Simulation summary

Task: estimate the r2SCAN+U+rVV10 shifted to the HSE06 gap result for Ge2VBr6 (C2/m).
Answer: static refractive index n(0) 2.27, electronic contribution to the dielectric constant 5.17, 589 nm refractive index 2.40, long-wavelength Δn 0.099, Δn at 589 nm 0.119 and direct-transition absorption onset at α = 1 × 10⁴ cm⁻¹ 3.25 eV

Q: What does r2SCAN with HSE06 band edges give for F on S's site in CuNiSbS3 (P212121) (site 4a at 0.21 0.13 0.91)?
A: The no-phonon line energy for hole trapping by the defect in charge state 0 is 0.73 eV, the Franck–Condon shift for hole capture at charge 0 is 0.15 eV, the average phonon energy for hole capture in charge state 0 is 29 meV, the Huang–Rhys factor (lower bound) for hole capture in the 0 charge state is 5.4, the classical barrier for nonradiative hole capture in charge state 0 is 0.54 eV and the peak emission energy Eem for hole capture at charge 0 (if radiative) is 0.58 eV.

Q: What does DFT (r2SCAN) give for Ca3MgIr3 (Cmcm)?
A: The distance between nearest iridium atoms is 2.50 angstrom, the Mg–Ir nearest-neighbor distance is 2.62 angstrom and the Ca–Ir nearest-neighbor distance is 3.00 angstrom.

Task: estimate the r2SCAN+rVV10 result for ML HfS2 contacted by HfTe2.
Answer: unrelaxed work of adhesion 0.232 J/m2, interface distance d 3.49 angstrom, contact work function 4.88 eV and vacuum level (VL) shift due to the added sheet 0.271 eV

Q: What does DFT (r2SCAN) give for Sc5SiSe5 (Cm)?
A: The density ρ is 4.42 g/cm3, the formation energy ΔEcp relative to the most competing phases is 40 meV atom⁻¹, the cohesive energy (E_coh) is 5.12 eV per atom and the total density of states (TDOS) at EF is 0.26 per eV per atom.

Q: What does r2SCAN+D4 give for NaZnTeH (R-3m)?
A: The εs is 11.

Q: What does DFT (r2SCAN) give for Ag7Al3 (Pm)?
A: The small-sphere absorption in water over the 400–700 nm range is 17 μm²/μm³ and the small-sphere absorption in water over the 700–1350 nm range is 2.5 μm²/μm³.

Q: What does r2SCAN with HSE06 band edges give for a sulfur-on-germanium antisite defect (S(Ge)) in argyrodite (Ag8GeS6) (in the growth limit that most favours this defect) (remark: further charges may be stable)?
A: The energy of defect formation with the Fermi level at the gap centre is 1.57 eV.

Task: estimate the DFT (r2SCAN) result for Zr4CS (C2/m).
Answer: reflectance at a wavelength of 450 nm 42 %, reflectance at a wavelength of 550 nm 49 %, reflectance at a wavelength of 633 nm 51 % and reflectance at a wavelength of 650 nm 51 %

Task: estimate the DFT (PBEsol) result for a nickel substitutional on chromium (Ni(Cr)) in Cr2Rh (Fd-3m) (1 of 16 replaced).
Answer: energy of substitution 0.3 eV

Q: What does DFT (r2SCAN) give for the (0 1 0) surface of Pd5Ga3 (Pbam) (terminated by Pd over Ga and, on the other side, terminated by PdGa over Pd)?
A: The mean E_surf is 1.44 J/m2 and the isotropic part of the mean tensile surface stress is 2.1 N/m.

Task: estimate the DFT (r2SCAN) result for the complex formed by a carbon substitutional on silicon and the hydrogen interstitial (C(Si)–H(i)) in α-quartz SiO2 (P3_221).
Answer: metastable (+1/0) thermodynamic transition level above the valence band edge 4.12 eV and metastable (0/-1) thermodynamic transition level above the valence band edge 3.99 eV

Task: estimate the r2SCAN + spin-orbit coupling result for positive charge carriers (holes) in AgAlGeO4 (I-4).
Answer: max. power factor/τ (T = 300 K) 21 ×10¹⁰ W/(m K² s), max. power factor/τ (T = 600 K) 24 ×10¹⁰ W/(m K² s) and max. power factor/τ (T = 900 K) 21 ×10¹⁰ W/(m K² s)

Task: estimate the DFT (r2SCAN) result for Y3Ni7Pd2 (R-3m).
Answer: bare plasma frequency ωpl 2.93 eV, √⟨v_F²⟩ 2.47 ×10⁵ m/s, resistivity–mean free path product (ρλ) 15.4 ×10⁻¹⁶ Ω m², smallest principal plasma frequency 2.45 eV, ωp,max 3.15 eV and resistivity × MFP along the best axis 13.5 ×10⁻¹⁶ Ω m²

Q: What does DFT (r2SCAN) give for ordered Mg0.5Zn0.5S0.875Se0.125 (P3m1)?
A: The lowest ω_opt(Γ) (< 0 if imaginary) is 27.71 cm-1, the mean κ_lat (T = 300 K) is 11.73 W m-1 K-1, the in-plane (⊥ c) lattice thermal conductivity at 300 K is 13.85 W m-1 K-1, the c-axis κ_lat at 300 K is 7.504 W m-1 K-1 and the average κL at 300 K (isotopically pure) is 12.24 W m-1 K-1.

Measurements on Sr6GaN5 (P63/mcm) find a volume of 20.85 Å³/atom (173 K, diffraction).
Task: estimate the DFT (r2SCAN) result for Sr6GaN5 (P6_3/mcm).
Answer: mean atomic volume 21 Å³ per atom

Q: What does hybrid DFT (HSE06) give for the complex formed by a calcium substitutional on hafnium and a lanthanum substitutional on hafnium (Ca(Hf)–La(Hf)) in monoclinic HfO2 (P2_1/c) (remark: the host may rearrange around Ca_Hf–La_Hf(0); shallow levels aren't counted)?
A: The highest thermodynamically stable charge state is 0 e.

Q: What does r2SCAN+rVV10 give for PbGdAgSe3 (P2_1/m)?
A: The average volume of silver atoms by Bader partitioning is 19.1 Å³, the average volume of lead atoms by Bader partitioning is 25.1 Å³, the average volume of gadolinium atoms by Bader partitioning is 17.2 Å³ and the average volume of selenium atoms by Bader partitioning is 31.2 Å³.

Q: What does DFT (r2SCAN) give for Ba4MnPa3O12 (Im-3m)?
A: The per-atom electron population of the occupied Ba(5p) states is 5.9, the centroid of the occupied Ba 5p PDOS (EF = 0) is -15.33 eV, the per-atom electron population of the occupied Mn(3d) states is 5.2, the centroid of the occupied Mn 3d PDOS (EF = 0) is -3.61 eV, the per-atom electron population of the occupied Pa(6d) states is 1.6 and the centroid of the occupied Pa 6d PDOS (EF = 0) is -6.64 eV.

Q: What does HISS give for NbMnFeSn (F-43m)?
A: The lowest ω_opt(Γ) (< 0 if imaginary) is 194.0 cm-1.

Q: What does DD-RSH-CAM give for a rhodium substitutional on titanium (Rh(Ti)) in rutile (TiO2) (remark: further charges may be stable)?
A: The (+1/0) thermodynamic transition level above the valence band edge is 0.89 eV, the (+1/0) thermodynamic transition level below the conduction band edge is 3.18 eV, the (0/-1) thermodynamic transition level above the valence band edge is 1.35 eV, the (0/-1) thermodynamic transition level below the conduction band edge is 2.72 eV, the (-1/-2) thermodynamic transition level above the valence band edge is 3.58 eV and the (-1/-2) thermodynamic transition level below the conduction band edge is 0.49 eV.

Q: What does r2SCAN+rVV10 with HSE06 band edges give for Y vacancy in Ba2YAlSe5 (P-1)?
A: The ZPL energy for electron capture by the +1 charge state is 1.43 eV, the dFC (electron capture, initial charge state +1) is 1.03 eV, the mean energy of the phonons coupled to electron capture by a center of charge +1 is 17 meV, the Huang–Rhys factor S (lower bound, electron capture, q = +1) is 61.4 and the classical barrier for electron capture by multiphonon emission at a center of charge +1 is 0.04 eV.

Q: What does DFT (r2SCAN) give for Ba2AgZn4Ge3 (P-4m2)?
A: The interband ε2 at 3 eV is 16 and the interband ε2 at 5 eV is 6.2.

Task: estimate the DFT (r2SCAN) result for BaZnGa3 (I-4m2).
Answer: per-atom electron population of the occupied Ba(5p) states 5.9, centroid of the occupied Ba 5p PDOS (EF = 0) -13.39 eV, per-atom electron population of the occupied Zn(3d) states 10, centroid of the occupied Zn 3d PDOS (EF = 0) -7.35 eV, per-atom electron population of the occupied Ga(4s) states 1.2 and centroid of the occupied Ga 4s PDOS (EF = 0) -6.32 eV

Q: What does DFT (r2SCAN) give for Pd4CuInP (P4/mmm)?
A: The Pd–P nearest-neighbor distance is 2.43 angstrom and the Cu–In nearest-neighbor distance is 2.80 angstrom.

Q: What does DFT (r2SCAN) give for Ca3C3Se (P-6m2) (remark: signs depend on the cell's orientation)?
A: The r22^el is 1.21 pm/V.

Task: estimate the DFT (r2SCAN) result for Eu2O2S (P-3m1).
Answer: d(log moment)/d(log volume) 0.18 and incompressibility K 103 GPa

Q: What does r2SCAN+U give for Ca2MnSbO6 (P2_1/m)?
A: The E_above_hull is 14 meV atom⁻¹, the density ρ is 4.97 g/cm3 and the ΔHf (incl. SOC) is -2.525 eV per atom.

Q: What does EAM (force field) give for Co2Ni3Ag (P4/mmm)?
A: The mean atomic volume is 12 Å³ per atom.

Q: What does DFT (r2SCAN) give for Ru5RhGa6 (Immm)?
A: The saturation magnetisation μ_0M_s is 0.034 T and the spin polarisation P(EF) is -18 %.

Task: estimate the DFT (r2SCAN) result for CaLaZn4 (Immm).
Answer: modulus of rigidity 24.1 GPa, Young's modulus E 62.8 GPa, ν 0.30, density ρ 5.47 g/cm3, incompressibility K 50.6 GPa and universal anisotropy index A^U 0.52

Q: What does r2SCAN+rVV10 shifted to the HSE06 gap give for KNbBr6 (C2/c)?
A: The theoretical blueshift of the absorption onset from the bandgap is 0.14 eV, the direct-transition absorption onset at α = 10 × 10⁴ cm⁻¹ is 2.60 eV, the direct optical absorption coefficient α at λ = 589 nm is 0.00 per μm and the ideal solar cell efficiency η (thickness L = 0.5 μm, direct absorption) is 12.7 %.